DFT results

We ran DD-RSH-CAM on fluorine incorporated on the sulfur sublattice (FS) in hexagonal GaS and found that its transition level above valence band (+1/0) is 1.48 eV, its transition level below conduction band (+1/0) is 1.30 eV, its transition level above valence band (0/-1) is 1.67 eV and its transition level below conduction band (0/-1) is 1.10 eV. We ran r²SCAN on EuSi₂ (P6/mmm, No. 191) (remark: not the ground state; doubtful: differences from other cells or methods may come from unequal k-meshes, smearings or other settings; without LO-TO splitting) and found that its top optical phonon is 417 cm-1. When GaSiSe₃ (P3̄1m, No. 162) is calculated with r²SCAN+rVV10, the elastic constant (C11) is 128 GPa, the elastic constant (C12) is 43.0 GPa, the elastic constant (C13) is 8.2 GPa, the elastic constant (C33) is 34.0 GPa, the elastic constant (C44) is 6.4 GPa and the elastic constant (C15) is 0.9 GPa. We ran r²SCAN on ScAl(BO3)2 (R-3) and found that its static permittivity is 10.9. When CrNb11O12 (I4/mmm) (double counting: following, bands: r2scan, kelvin: 600) is calculated with r²SCAN+DMFT at 600 K, the magnetic ions' share of the states at the poorer edge of the gap by DMFT, taken as 0 if there is no gap or a wide band sets it is 0.00 %. When AcSnF₇ (P2₁, No. 4) is calculated with r²SCAN+SOC, the valence spin splitting is 31 meV, the valence spin splitting coefficient α is 0.30 eV Å and the conduction spin splitting is 0.00 meV. We ran r²SCAN on tetragonal LiErO₂ and found that its mean Bader charge (Li) is 0.91 e, its mean Bader charge (Er) is 2.13 e and its mean Bader charge (O) is -1.52 e. When La on Al's site next to Y on Al's site in alpha-Al2O3 (R-3c) is calculated with HSE06 (remark: some electrons of La_Al–Y_Al(-2) may be the host's own), the binding energy (positive if they attract) (Fermi level at the conduction band's bottom) is 0.43 eV. When YSc₂AlN₄ (R3̄m, No. 166) ((101̄0) biaxial strain, ε∥ = +1.6%, ε⊥ = 0) is calculated with r²SCAN (remark: without LO-TO splitting), the top optical phonon is 664 cm-1. We ran HSE06 on oxygen incorporated on the phosphorus sublattice neighboring sulfur incorporated on the phosphorus sublattice (OP–SP) in cubic InP (F4̄3m, No. 216) and found that its binding energy (positive if they attract) (Fermi level at the valence band's top) is -0.16 eV and its binding energy (positive if they attract) (Fermi level at mid-gap) is -0.16 eV. When Ba₂FeSbS₅ (Pnma, No. 62) is calculated with r²SCAN+rVV10, the volume is 26.5 Å³/atom. In the lab, it shows a volume of 26.59 Å³/atom (293 K, diffraction). We ran r²SCAN on WMoB4 (Pmmn) and found that its energy of formation is -0.36 eV/atom. We ran r²SCAN+rVV10 with HSE06 band edges on a zinc-on-silicon antisite (ZnSi) in Ag₂ZnSiTe₄ (I4̄, No. 82) and found that its transition level above valence band (0/-1) is 0.08 eV, its transition level below conduction band (0/-1) is 1.48 eV, its transition level above valence band (-1/-2) is 0.42 eV and its transition level below conduction band (-1/-2) is 1.14 eV. We ran r²SCAN+rVV10 on Rb₄MgCd₃Cl₁₂ (Im3̄m, No. 229) and found that its electron density of states mass is 0.32 m_e, its effective density of conduction states at 300 K is 4.5e+18 per cm³, its distance to the next conduction band is 2.86 eV, its hole mass is 0.87 m_e, its hole density of states mass is 0.80 m_e and its effective density of valence states at 300 K is 1.8e+19 per cm³. We ran r²SCAN on Hf₆Al₇ (R3̄m, No. 166) and found that its net moment is 0.00 μB/atom. We ran HSE06 on CaV₂O₆ (C2/m, No. 12) and found that its theoretical smallest direct gap is 4.507 eV. When Pm-3m TbMg(110) on Fm-3m Cu(110), fit 2 is calculated with r²SCAN+rVV10, the work of separation is 2.81 J/m², the shortest distance across is 2.50 Å and the contact potential is -0.808 eV. We ran MACE-MPA-0 (machine-learned potential) on MnSi₂ (P6₂22, No. 180) and found that its lowest optical phonon at the zone centre (negative if imaginary) is 215.1 cm⁻¹. We ran r²SCAN on CaYAuIn (P4mm, No. 99) and found that its permittivity at 633 nm (ε1) is -2.1 and its permittivity at 633 nm (ε2) is 13. We ran vdW-DF3-opt2 on Te (Pm3̄m, No. 221) (under an applied pressure of 3 GPa) and found that its density of states within about 0.2 eV of the Fermi level is 0.528 states/eV per atom and its mean Fermi velocity is 16.43 10⁵ m/s. We ran GGA-PBEsol on ordered Na₀.₅K₀.₅H (R3m, No. 160) (remark: doubtful: the cell is unstable against strain in DFT) and found that its elastic constant C11 is 31.86 GPa, its elastic constant C12 is 12.63 GPa, its elastic constant C13 is 1.53 GPa, its elastic constant C33 is 60.72 GPa and its elastic constant C44 is -8.21 GPa. When Fe₂CrSe₄ (P1̄, No. 2) is calculated with r²SCAN, the mean Bader basin volume (Fe) is 11.7 Å³, the mean Bader basin volume (Cr) is 10.9 Å³ and the mean Bader basin volume (Se) is 25.9 Å³. We ran GGA-PBEsol on the (101̄1) face of Ti₃V₂N₅ (P6₃/mmc, No. 194) and found that its surface energy is 2.12 J/m2. We ran r²SCAN+U on Mn₂(CO₃)₃ (P1, No. 1) and found that its volume is 12.9 Å³/atom.